First-principles data

r²SCAN gives β-Ga2O3(001) contacted by niobium monoboride an interface energy of 0.92 J/m².
GGA-PBEsol gives Fe2CoIr6 (P-31m, no. 162) (under biaxial strain of +4.5% in the (0001) plane) a lattice constant a of 4.833 Å, a lattice constant c of 6.233 Å, a density of 17.44 g/cm³, a mean distance to the nearest neighbour of 2.570 Å, a shortest distance from Ir to its first shell of neighbours of 2.569 Å and a longest distance from Ir to its first shell of neighbours of 2.794 Å.
r²SCAN gives Cu3AsS4 (I-42m, no. 121) a mean linear thermal expansion at 300 K of 12.6 ppm/K, a mean linear thermal expansion from 300 to 1000 K of 14.0 ppm/K, a fully quasi harmonic thermal expansion at 300 K of 13.5 ppm/K, an electrons part of thermal expansion of 0.3 ppm/K, a mean Gruneisen parameter at 300 K of 1.42 and a thermal pressure at 300 K of 3.0 MPa/K. When Cu3AsS4 (enargite, Pmn21) is measured, the linear thermal expansion coefficient is 3.2 10⁻⁶/K (300 K).
r²SCAN gives YAg6F12 (R-3, no. 148) a log moment slope with log volume of 0.25 and a hydrostatic bulk modulus of 58.2 GPa.
HSE predicts that LaCoAl6 (P4/mmm, no. 123) has a formation energy of -0.36 eV/atom.
r²SCAN predicts that Mg4Zn4TeSe5S2 (I-42m, no. 121) has a net magnetic moment of 0.00 μB/atom.
r2SCAN+rVV10 predicts that B3C2 glass (1.830 g/cm3) (remark: a learned potential made the glass; this method failed its lab check; its conductivities tend to be low) has a Allen-Feldman thermal conductivity at 300 K of 1.32 W/(m K) and a thermal diffusivity at 300 K of 0.683 mm²/s.
r²SCAN predicts that Ca2RhIrGe4 (Amm2, no. 38) has a resistivity times mean free path along worst axis of 22.5 ×10⁻¹⁶ Ω m².
r²SCAN gives NbNi3Zn2 (P4/mmm, no. 123) a mean Bader basin volume (Nb) of 13.9 Å³, a mean Bader basin volume (Ni) of 12.7 Å³ and a mean Bader basin volume (Zn) of 11.2 Å³.
r2SCAN+U predicts that SrMn2F6 (P-31m, no. 162) (evaluated at temperature T = 300 K) has a cubic forces at classical thermal displacements percent of harmonic of 25, a four phonon percent of heat carrying phonons scattering of 12 and a tunnelling percent of conductivity of 12.
PBE0 predicts that a complex of an arsenic-for-germanium substitution and an antimony-for-germanium substitution in argutite (germanium(IV) oxide) has a binding energy (positive if they attract) (As_Ge(+1) + Sb_Ge(+1) → As_Ge–Sb_Ge(+2)) of -0.33 eV and a binding energy (positive if they attract) (As_Ge(-1) + Sb_Ge(+1) → As_Ge–Sb_Ge(0)) of 0.47 eV.
r2SCAN+rVV10 gives C9H9Cl2NO (P-1, no. 2) a volume of 10.7 Å³/atom. In experiments on C9H9Cl2NO (P-1), the volume is 12.08 Å³/atom (293 K, diffraction).
r²SCAN gives La3Cu3Au2 (Cmcm, no. 63) a permittivity at 633 nm (ε1) of -8.2 and a permittivity at 633 nm (ε2) of 10.
r²SCAN predicts that Sc8CTe3S3 (R-3m, no. 166) has a field gradient Vzz (C) of 0.04 ×10²¹ V/m², a field gradient Vzz (Te) of 9.02 ×10²¹ V/m², a field gradient's asymmetry (Te) of 0.28, a field gradient Vzz (S) of -1.34 ×10²¹ V/m², a field gradient's asymmetry (S) of 0.97 and a quadrupole coupling size (S) of 2.25 MHz.
GGA-PBEsol predicts that Na2HgSiSe3Te (Cm, no. 8) has a mean distance from the Na site to its 4 nearest neighbours of 2.983 Å.
r2SCAN+rVV10 predicts that NaBiSeS (R3m, no. 160) has an energy above hull of 3 meV/atom, a cohesive energy of 3.24 eV/atom, a density of 5.72 g/cm³ and a formation energy with spin-orbit coupling of -0.791 eV/atom.